Computed values

r2SCAN+U predicts that SrNi$_{2}$P$_{2}$O$_{8}$ [#2] (at 600 K) has a phonon thermal conductivity in the a direction inside one 100 nm grain of 1.5 W m-1 K-1, a lattice thermal conductivity along the b axis within a single 100 nm grain of 1.2 W m-1 K-1 and a grain-interior phonon thermal conductivity parallel to c at 100 nm grain size of 1.2 W m-1 K-1.
r²SCAN gives the Ca-Co-Ir-Pb compound Ca$_{4}$Co$_{3}$Ir$_{3}$Pb$_{2}$ [#166] (+3% biaxial strain in the (0001) plane, other dimensions held) a DOS within ~0.4 eV of E$_{F}$ of 0.678 states/eV per atom, an electron spin polarization in an energy window around E$_{F}$ of -19.16 %, a maximum local spin moment of 1.917 Bohr magnetons, a strain energy of 20.50 meV atom⁻¹ and a ⟨σ$_{∥}$⟩ (tension positive) of 5.274 GPa.
HSE06 predicts that the Ba-La-Zn-In compound BaLaZn$_{3}$In [#156] (remark: doubtful: the cell and its end members may not have kept one structure) has a BaLaZn$_{4}$–BaLaIn$_{4}$ mixing energy (P6/mmm endmembers as reference) of -34.16 meV atom⁻¹.
LDA gives perovskite FeSrO$_{3}$ a net magnetic moment μ of 0.67 Bohr magnetons per atom. In the lab, it shows a saturation moment per atom of 0.7 μB (in a saturating field, 4 K, pulsed-field magnetization along [111]).
r²SCAN predicts that the (103) surface of SrNi$_{2}$As$_{2}$ (strontium nickel arsenide) [#139] (terminated by Ni over As) has a tensile surface stress τ averaged over in-plane directions of 0.8 N/m.
r²SCAN gives ZnLiAsS$_{4}$ [#82] an average volume per atom of 22.3 A^3/atom.
r²SCAN predicts that the Ag-Au compound Ag$_{2}$Au [#12] has a lightness (L*) of 94, a CIELAB red-green coordinate a* of -7, a b* value of 24 and a CIELAB chroma of 26.
r2SCAN with HSE06 band edges gives a ScNiSi/Ga$_{2}$AsSb(001) Schottky junction (remark: this method failed its lab check) an electron injection barrier of -0.01 eV and a hole injection barrier of 0.43 eV.
SCAN predicts that PbGe$_{2}$SeTe$_{2}$ [#139] has a calculated band gap of 0.45 eV.
r2SCAN+U gives Li4ScCrO6 [C2] a saturation magnetization of 0.11 T.
HSE06 predicts that Ca2Cu2AsSb [P-6m2] has a bulk modulus K of 59 GPa.
r²SCAN gives NbCuGe (niobium copper germanide) [#129] a plasma energy ħω_p of 2.49 eV, a √⟨v_F²⟩ of 4.45 ×10⁵ m/s, a ρ·λ of 37.1 ×10⁻¹⁶ Ω m², a minimum plasma energy ħω_p of 2.43 eV, a plasma frequency along the direction where it is highest of 2.61 eV and a ρλ product along the best axis of 35.3 ×10⁻¹⁶ Ω m².
r2SCAN with HSE06's shift gives non-crystalline aluminum silicon oxynitride (Al$_{0.73}$Si$_{0.27}$O$_{1.071}$N$_{0.376}$) (remark: a learned potential made the glass) a calculated Tauc gap energy E$_{T}$ of 5.151 eV and an index of refraction (n) for 633 nm light of 1.758.
r²SCAN gives YRu$_{4}$Ge$_{6}$ (yttrium ruthenium germanide) [#121] an average volume per atom of 17.4 A^3/atom.
r2SCAN with HSE06 band edges predicts that a Co substitutional on Mg in MgCu$_{2}$SiSe$_{3}$S [#8] has a number of singly occupied orbitals in the 0 charge state of 3 and a number of singly occupied orbitals in the -1 charge state of 2.
r²SCAN gives CaGa2O4 [Pna21] a max. thickness-shear k² of 5.8 %, a maximum e$_{31}$,f of 0.38 C/m² and a highest piezoelectric harvester figure of merit of 1.4 GPa.
HSE06 predicts that a Si substitutional on Sb adjacent to a Sb vacancy in zinc blende GaSb [#216] (remark: Si_Sb–v_Sb can rearrange into a lower defect) has a magnetic moment (q = +2) of 0 Bohr magnetons and a magnetic moment (q = 0) of 0 Bohr magnetons.
r²SCAN gives LiZn$_{2}$AlSe$_{4}$ (lithium zinc aluminum selenide) [#82] a lowest optical-branch frequency at the BZ center (negative for an imaginary mode) of 76.94 cm-1, a direction-averaged optical dielectric constant of 5.462, a n$_{∞}$ (orientational average) of 2.337 and a birefringence n$_{∥}$ − n$_{⊥}$ relative to the optic axis of -0.006.
HSE06+SOC gives Al8C3N4 [R-3m] an intrinsic a-axis thermopower at 300 K of -4 μV K⁻¹, an intrinsic a-axis thermopower at 600 K of -10 μV K⁻¹ and an intrinsic a-axis thermopower at 900 K of -16 μV K⁻¹.
r2SCAN+rVV10 with HSE06 band edges predicts that antisite Te on the Hg sublattice in Hg$_{2}$ZnTe$_{3}$ (mercury zinc telluride) [#9] (site 4a at 0 0.08 0, in the growth that favours it most) has a defect formation energy ΔH$_{D}$,q (q = +2, E$_{F}$ = E$_{V}$) of 1.29 eV, a defect formation energy ΔH$_{D}$,q (q = +1, E$_{F}$ = E$_{V}$) of 1.33 eV, a defect formation energy ΔH$_{D}$,q (q = 0, E$_{F}$ = E$_{V}$) of 1.60 eV, a defect formation energy ΔH$_{D}$,q (q = -1, E$_{F}$ = E$_{V}$) of 2.49 eV and a defect formation energy ΔH$_{D}$,q (q = -2, E$_{F}$ = E$_{V}$) of 3.30 eV.
SevenNet-0 (machine-learned potential) gives KBC [#194] (remark: doubtful: it relaxed to a cell whose proportions differ from the given one's by over 8%; without LO-TO splitting) an ω$_{max}$(Γ) of 906 cm-1.
r²SCAN predicts that Mn5Fe5Si6 [Amm2] has a mean atoms-in-molecules (AIM) charge on Mn of 0.49 e, a mean atoms-in-molecules (AIM) charge on Fe of -0.04 e and a mean atoms-in-molecules (AIM) charge on Si of -0.37 e.
r²SCAN gives the Hf-Ag-Au compound HfAgAu$_{2}$ [#225] a DOS at E$_{F}$ of 0.52 per eV per atom.
r2SCAN+rVV10 predicts that C$_{16}$H$_{14}$N$_{2}$OS [#4] has a conduction-band density-of-states effective mass of 13 m_e, an effective density of states at the conduction band edge at 300 K of 1.1e+21 cm⁻³, a CB1–CB2 separation of 0.00 eV, an effective mass of a hole (m*$_{h}$) of 3.4 m_e, a m*$_{DOS}$,h of 4.0 m_e and an effective density of states for holes at T = 300 K of 2e+20 cm⁻³.